Simulation summary

PBEsol+DMFT at 600 K with a fixed double counting, paramagnetic run on Ti2Co (Fd-3m) finished: DMFT bandgap Eg in the PM phase = 0.0 eV, DMFT quasiparticle mass enhancement m*/mb = 1.22, DMFT electronic specific heat coefficient per formula unit = 12.4 mJ/(mol K²), highest DMFT-calculated instantaneous local moment along the quantization axis = 1.65 μ_B, largest long-time local moment (z component, paramagnetic DMFT) = 0.19 μ_B [experimental value: band gap = 0 eV (a metal, no gap), Sommerfeld coefficient = 5.85 mJ/(mol K²) (by heat capacity, on a single crystal)]
PBEsol+DMFT at 600 K with a fixed double counting, paramagnetic run on YCoGe (#62) finished: DMFT bandgap Eg in the PM phase = 0.0 eV, DMFT quasiparticle mass enhancement m*/mb = 1.40, DMFT electronic specific heat coefficient per formula unit = 6.8 mJ/(mol K²), highest DMFT-calculated instantaneous local moment along the quantization axis = 1.47 μ_B, largest long-time local moment (z component, paramagnetic DMFT) = 0.30 μ_B [experimental value: band gap = 0 eV (a metal, no gap), Sommerfeld coefficient = 6.6 mJ/(mol K²) (below 10 K, from the specific heat, on a single crystal)]